formula	symmetry	system	experimental value	method	remark	result
orthorhombic Zr3N4	-	-	Zr3N4 (cubic (c-Zr3N4), I-43d): band gap 1.6 eV	G0W0@r²SCAN	-	minimum direct G0W0 band gap (r2SCAN starting point) 1.95 eV; r2SCAN-based G0W0 direct–fundamental gap difference 0.02 eV
2H-InCuO2	-	-	InCuO2 (3-layer polytype, R-3m): highest zone-centre phonon 678 cm⁻¹ (powder, Raman)	PBEsol	without LO-TO splitting	top zone-centre optical mode 716 cm-1
CdSr	Pm-3m	-	-	PBEsol+D3(BJ)	-	theoretical bandgap energy 0.0 eV
ZnBeSeTe	R3m	under uniaxial strain of +2% in the [0001] direction	-	GLLB-SC	-	theoretical direct band gap 2.291 eV
GeSc2Te4	-	sheet	-	HSE06	-	theoretical direct band gap 1.662 eV
Cu Σ5(310) GB with both B and Ti	-	-	-	PBE	-	interfacial separation energy 3.25 J/m2; GB segregation energy -1.18 eV per solute; embrittlement energy -0.680 eV per solute
Zn2STe	P3m1	-	-	PBE0	-	theoretical direct band gap 1.747 eV
diamond (C)	-	under 3 GPa	C (diamond, Fd-3m) at ambient pressure: a = 3.56 Å, density 3.5 g/cm³ (CVD)	PBEsol	-	cell length a 3.549 angstrom; ρ 3.570 g/cm^3; mean nearest-neighbour distance 1.537 angstrom; distance from carbon to the closest atom in its first coordination shell 1.537 angstrom; d_max from C to its first coordination shell 1.537 angstrom; (V − V0)/V0 -0.655 %
PbSiTeO6	P312	-	-	HSE06	-	theoretical bandgap energy 3.8 eV
Cs2CuVS4	Imm2	-	-	r²SCAN+rVV10	-	ρ 3.75 g/cm^3; atomisation energy per atom 4.12 eV atom⁻¹
TiYGe	P4/nmm	-	volume 20.85 Å³/atom (diffraction)	PET-OMat-S (machine-learned potential)	-	average volume per atom 21 Å^3/atom
CoO	P63/mmc	u: 7.2, double counting: following, kelvin: 600	-	PBEsol+DMFT at 600 K with U = 7.2 eV	-	relative DMFT spectral weight of the magnetic ions at the poorer gap edge (taken as 0 for no gap or a gap set by a wide band) 0.0 %
AgCdScI6	P312	-	-	r²SCAN+rVV10	-	average volume per atom 35 Å^3/atom
CuYSrSe3	Cmcm	-	-	r²SCAN	-	average volume per atom 24 Å^3/atom
Cs3KAg2Sb2	Pm	-1.5% biaxial strain in the (001) plane	-	LAK	-	theoretical bandgap energy 1.4 eV
CuLuPbS3	Cmcm	-	-	r²SCAN	-	magnetic moment per atom 0.0 Bohr magnetons per atom